AlB2-type zirconium boride (#191), +0.5% biaxial strain in the (10-10) plane by MACE-MPA-0 (machine-learned potential) -> cell volume per atom 10.5 Å3/atom [experiment: unstrained ZrB2 (P6/mmm): volume 10.18 Å³/atom (diffraction)]
HgIn2(P2S6)2 (#3) by r²SCAN+rVV10 -> cell volume per atom 22.6 Å3/atom
AuIn2 (#62) by DFT (r2SCAN) -> cell volume per atom 22.5 Å3/atom [experiment: AuIn2 (Fm-3m): volume 22.91 Å³/atom (diffraction)]
Zr2TiIr2 (#71) by DFT (r2SCAN) -> cell volume per atom 18.6 Å3/atom
Cs2RuTe3O12 (R-3m) by DFT (r2SCAN) -> cell volume per atom 14.7 Å3/atom
BaInSiH (#156) by DFT (r2SCAN) -> cell volume per atom 23.4 Å3/atom
Na3PSe4 (P-421c) by r²SCAN+rVV10 -> cell volume per atom 23.8 Å3/atom
TiAuCuZn (#216) by HSEsol -> cell volume per atom 14.4 Å3/atom